First-principles data

SevenNet-l3i5 (machine-learned potential) predicts that Ta3Nb4VN8 (Cm) (+1.2% (001) biaxial strain) has a strain energy per atom of 5.816 meV/atom and an avg. in-plane stress (+ = tension) of 7.036 GPa.

r2SCAN predicts that BaPtGe (P213) has an E_form of -1.02 eV per atom.

HSEsol predicts that chalcopyrite copper aluminium diselenide has a calculated smallest direct band-gap energy Eg,dir of 2.29 eV, a crystal density of 4.85 g/cm3 and a decomposition energy (negative if stable) of -79 meV/atom. Experiment gives it a band gap of 2.67 eV (direct) and a density of 4.7 g/cm³ (chalcopyrite).

a learned potential, at 300 K with vibrations, on a structure that the potential relaxed and DFT didn't gives SrCaTl6 (P4/mmm) a vibrationally corrected equilibrium volume at 300 K (machine learning interatomic potential) of 28.46 Å³/atom.

the Bethe-Salpeter equation (on r2SCAN's bands) predicts that ThBr2Cl2 (C2/m) has a total oscillator strength f_tot of the first bright exciton of 0.15 per nm³, a f_osc (first bright exciton, optimal polarization) of 0.5 per nm³, a S1 exciton binding energy (BSE) of 1.674 eV and a splitting between the lowest singlet and the lowest bright exciton of 92 meV.

r2SCAN+U predicts that Mn2FeRuO6 (R3) has an E_form of -1.72 eV per atom.

r2SCAN+rVV10 predicts that SrSn2BrF5 (P4mm) has a crystal density of 5.44 g/cm3, a decomposition energy (negative if stable) of 5 meV/atom and a cohesive energy Ec of 4.44 eV per atom.

PET-OMAD-S (machine-learned potential) predicts that RbLaO2 (R-3m) (external pressure of 2.5 GPa) has an atomic volume of 18.6 Å³/atom. Experiment gives RbLaO2 (R-3m) at ambient pressure a volume of 19.82 Å³/atom (diffraction).

r2SCAN+rVV10 predicts that K2NiF6 (Fm-3m) has a net magnetic moment μ of 0.00 Bohr magnetons per atom.

BKS (force field) gives stishovite (silicon dioxide) (P42/mnm) (+2% [100] uniaxial strain) an atomic volume of 7.7 Å³/atom. In the lab, unstrained SiO2 (P42/mnm) shows a volume of 7.76 Å³/atom (diffraction).

r2SCAN+rVV10 predicts that strontium metavanadate (C2/m) has a crystal density of 4.45 g/cm3, a decomposition energy (negative if stable) of 70 meV/atom and a cohesive energy Ec of 6.01 eV per atom.

PBEsol predicts that cubic zinc telluride (+3% [111] uniaxial strain) has a lattice parameter along the a axis of 6.104 Å, a crystal density of 5.642 g/cm3, an average nearest-neighbour interatomic distance of 2.636 Å, a minimum distance from Te to its nearest neighbors of 2.636 Å and a maximum distance from Te to its first-shell neighbors of 2.666 Å. Experiment gives unstrained ZnTe (cubic, F-43m) a density of 5.636 g/cm³ (single crystal, 298 K). Experiment gives unstrained ZnTe (zinc blende, F-43m) a = 6.07 Å.

r2SCAN+rVV10 gives half-Heusler GdPtBi a crystal density of 12.33 g/cm3, a decomposition energy (negative if stable) of -141 meV/atom, a cohesive energy Ec of 5.43 eV per atom and a density of states at the Fermi level of 0.01 per eV per atom.

PBEsol gives antifluorite disodium selenide (-0.5% (111) biaxial strain) a lattice parameter along the a axis of 6.756 Å, a crystal density of 2.691 g/cm3, an average nearest-neighbour interatomic distance of 2.922 Å, a minimum distance from Na to its nearest neighbors of 2.922 Å, a maximum distance from Na to its first-shell neighbors of 2.936 Å and a strain perpendicular to the (111) plane of 0.338 %. When unstrained Na2Se (Fm-3m) is measured, the density is 2.625 g/cm³ (283 K). When unstrained Na2Se (antifluorite, Fm-3m) is measured, a = 6.823 Å.

PBEsol with the coupling to phonons gives D019 Ti3In (P63/mmc) a linear specific heat coefficient of 8.74 mJ/(mol K²).

PBEsol gives Sr2Hf(CN2)4 (Pmna) a calculated smallest direct band-gap energy Eg,dir of 2.84 eV.

r2SCAN predicts that VNiGa (F-43m) has a crystal density of 7.10 g/cm3, a decomposition energy (negative if stable) of 90 meV/atom and a cohesive energy Ec of 4.31 eV per atom.

r2SCAN predicts that RbPN2 (Fd-3m) has a crystal density of 4.55 g/cm3 and a decomposition energy (negative if stable) of 52 meV/atom.

optB88-vdW gives RbO3Cl (R3m) a calculated lowest direct bandgap of 4.929 eV.

r2SCAN gives lithium fluorosilicate (P-31m) a r2SCAN electronic dielectric constant of 2.00.

PBE predicts that ScRhB4 (Cmmm) has a net magnetic moment μ of 0.00 Bohr magnetons per atom.

PBEsol predicts that hcp cadmium metal (P63/mmc) has a ρλ perpendicular to the c-axis of 12.43 10⁻¹⁶ Ω m² and an out-of-plane (c-axis) ρλ product of 10.67 10⁻¹⁶ Ω m².

PBEsol gives ordered Ge0.5Si0.5C (R3m) (biaxially strained by -3.6% in the (11-20) plane, cell otherwise fixed) (remark: doubtful: the gap is so narrow that the bands may be crossed or inverted) a calculated E_gap of 0.04 eV.

GFN1-xTB (tight binding) predicts that TiS (P4/nmm) (on the lattice of ZrS) (remark: doubtful) has a bulk modulus of 44 GPa.

PBE gives silver vanadium trioxide (C2/m) (nonmagnetic calculation) a calculated E_gap of 2.47 eV.

r2SCAN gives fluorite-type LaH2 (Fm-3m) (+3% biaxial strain in the (001) plane) a lowest Γ-point phonon frequency excluding acoustic modes (imaginary reported as negative) of 770.0 cm⁻¹, a ρab (phonon-limited, 300 K) of 25.32 μΩ cm, an e-ph resistivity at 300 K (I ∥ c) of 21.36 μΩ cm, a λ of 0.272 and a mean free path le of conduction electrons at 300 K of 7.505 nm. In experiments on unstrained LaH2 (Fm-3m), the resistivity is 30 μΩ cm (295 K).

HSE06, on r2SCAN+rVV10's cells predicts that Li11P2S9Cl3 (P1) has a HSE06 band gap pressure coefficient of 16 meV per GPa and a HSE06 band gap volume deformation potential of -0.46 eV.

r2SCAN+D3(BJ)-ATM predicts that a neutral missing Pt atom in a sheet of HfPtSe2Te2 (36-atom simulation cell, with respect to the elemental phases) (remark: doubtful: it includes the strain energy of another functional's geometry) has a defect formation energy of 2.06 eV.

r2SCAN+rVV10 gives Sr2Cr3As2O2 (I4/mmm) a maximum local magnetic moment of 3.11 μ_B, a magnetisation μ0M of 0.00 T, a Fermi-level spin polarization magnitude of 0.0 % and a magnetic energy difference ΔE = E_other − EFM (lowest-energy other order) of -212 meV per magnetic atom. As measured, Sr2Cr3As2O2 (I4/mmm) has an ordered moment of 2.19 μB (for Cr, 4 K, neutron powder diffraction).

r2SCAN predicts that YAuGe (Imm2) has a net magnetic moment μ of 0.00 Bohr magnetons per atom.

derived from perturbation theory for the dielectric response (r2SCAN) predicts that PbNi(CN)4 (P2/c) has a difference between the in-plane principal refractive indices of 0.295.

r2SCAN gives AcAgBi2 (I4/mmm) an atomic volume of 30.6 Å³/atom.